Computed values

AlSbSiSe (P3m1, trigonal) by RS-DDH → computed electronic band gap 1.51 eV
(100) HgGeSe surface (Pmn21, orthorhombic), 7.8 Å thick film by HISS → computed electronic band gap 0.70 eV
OsGe (P213, cubic) by r²SCAN → computed electronic band gap 0.43 eV
LaCu (Cmcm, orthorhombic) by HSE → computed electronic band gap 0.00 eV
Sn3WTe2S2Se4 (Pm) by N12-SX → computed electronic band gap 0.00 eV
calcium fluoride (Fm-3m, cubic), +0.75% strain applied along the [110] axis by CAM-B3LYP → computed electronic band gap 12.58 eV; vs expt.: unstrained CaF2 (Fm-3m): band gap = 12.0 eV
ScGaAl2N4 (R3m), +0.75% biaxial strain in the (0001) plane by DD-r2SCANH → computed electronic band gap 4.32 eV
Cs2Ba3(P2O7)2 (P212121), on the r2SCAN structure by G0W0 from r2SCAN, plus r2SCAN's shift by spin-orbit coupling → computed electronic band gap 8.02 eV
Ga4P3N (P63mc, hexagonal) by GW (G0W0 from r2SCAN) → computed electronic band gap 1.32 eV
CaB2O(OH)6·2H2O (P-1, triclinic) by HSE → computed electronic band gap 7.27 eV
vanadyl arsenate (P21/c, monoclinic) by r2SCAN+rVV10 → computed electronic band gap 2.67 eV
AcCrSbO6 (Cc) by r2SCAN+U → computed electronic band gap 1.14 eV
Ag2HgGeTe4 (I-4, tetragonal) by HSE → computed electronic band gap 0.55 eV
AgRhCl6 (C2/m, monoclinic) by HSE → computed electronic band gap 0.19 eV
KNiPaO4 (Imma, orthorhombic) by HSE → computed electronic band gap 4.55 eV
GaAs1−xNx (x = 0.073) (F-43m, cubic), statistically disordered mixed crystal by HSE → computed electronic band gap 0.85 eV
SrCaNiSi (R3m, rhombohedral) by HSE → computed electronic band gap 0.00 eV
TlUBr4 (C2/c, monoclinic) by HSE → computed electronic band gap 0.20 eV
Mo2Ge (P4/nmm, tetragonal), with the lattice vectors of Ti2Ge by HSE → computed electronic band gap 0.00 eV
Ti2Ni2InBi (I-42d) by HSE → computed electronic band gap 0.52 eV
beta-tellurium monoiodide by HSE → computed electronic band gap 1.33 eV; vs expt.: band gap = 0.78 eV (β, single crystal, thermal gap from conductivity, electrical conductivity vs temperature)
HfSi3C4 (Amm2, orthorhombic), with the lattice vectors of TiSi3C4 by GLLB-SC → computed electronic band gap 1.92 eV
Ca2PtCu3 (R-3m, rhombohedral) by HSE → computed electronic band gap 0.00 eV
Au3Ag8, (100) film, about 9 Å thick ({510} on the underlying cubic axes) by HSE → computed electronic band gap 0.00 eV
ScVGe (P4/nmm, tetragonal) by r²SCAN → computed electronic band gap 0.00 eV
Sc2SbTe (R3m, rhombohedral) by rSCAN → computed electronic band gap 0.00 eV
Li7NbO6 (R3, rhombohedral) by HSE → computed electronic band gap 5.36 eV
V3Nb7 (C2/m, monoclinic) by HISS → computed electronic band gap 0.00 eV
Ag2MoI4O14 (C2/c, monoclinic) by HSE06, corrected for spin-orbit coupling → computed electronic band gap 3.54 eV
Y5Ti3N8 (R-3m), -1.6% uniaxial strain along [1-100] by HSE → computed electronic band gap 0.00 eV
MoCr2Pd9 (P4/mmm, tetragonal) by r²SCAN → computed electronic band gap 0.00 eV
cupric chloride (Pnnm, orthorhombic) by HSE06+D3 → computed electronic band gap 2.88 eV